Simulation summary

Compound & Space group & Case & Method & Remark & Mean atomic volume [A^3/atom] & observed \\
\hline
cadmium nickel oxide Cd$_{2}$NiO$_{4}$ & P4$_{1}$22, #91 & - & r2SCAN+U & - & 12.0 & - \\
rhodium tin antimonide Rh$_{3}$Sn$_{2}$Sb$_{2}$ & P2$_{1}$/c, #14 & - & r²SCAN & - & 20.9 & - \\
Ag-Zn compound Ag$_{2}$Zn & I4/mmm, #139 & - & r²SCAN & - & 16.1 & - \\
anti-Ruddlesden–Popper Ca4As2O & I4/mmm & - & HSE06 & - & 22.8 & - \\
AsOCl & P4/nmm, #129 & - & r2SCAN+D4 & - & 15.7 & - \\
barium osmium bismuth oxide Ba$_{2}$OsBiO$_{6}$ & R$\bar{3}$, #148 & +1.5% uniaxial strain along [1-100] & B3LYP & not the ground state & 15.9 & - \\
copper nickel sulfide CuNi$_{6}$S$_{8}$ & R$\bar{3}$, #148 & - & r²SCAN & - & 15.8 & - \\
titanium selenide Ti$_{2}$Se & P6$_{3}$/mmc, #194 & -2.4% biaxial strain in the (0001) plane & PBEsol & - & 16.4 & unstrained Ti2Se (Pnnm): volume 16.46 Å³/atom (diffraction) \\
rubidium calcium tantalum oxide RbCa$_{2}$Ta$_{3}$O$_{10}$ & P2$_{1}$/c, #14 & - & r²SCAN & - & 14.0 & RbCa2Ta3O10 (P4/mmm): volume 13.99 Å³/atom (diffraction) \\
Ta-Nb-Mn compound TaNb$_{2}$Mn$_{3}$ & P4/mmm, #123 & - & r²SCAN & - & 14.2 & - \\
Mn$_{4}$ZnSe$_{2}$Te$_{3}$ & I$\bar{4}$m2, #119 & - & MACE-MPA-0 (machine-learned potential) & - & 29.5 & - \\
C$_{11}$H$_{9}$NO$_{4}$ & P$\bar{1}$, #2 & - & r2SCAN+rVV10 & - & 9.1 & - \\
Au-In compound Au$_{5}$In$_{4}$ & C2/m, #12 & - & r²SCAN & - & 20.5 & - \\
Pb$_{2}$B$_{2}$O$_{5}$ & P1, #1 & - & r²SCAN & - & 13.5 & - \\
Ti-Co-Zn compound TiCo$_{3}$Zn$_{2}$ & P4/mmm, #123 & - & HSE06 & - & 11.9 & - \\
cobalt hafnium silicide Co$_{2}$HfSi$_{2}$ & I4/mmm, #139 & - & PET-OMat-S (machine-learned potential) & - & 13.4 & - \\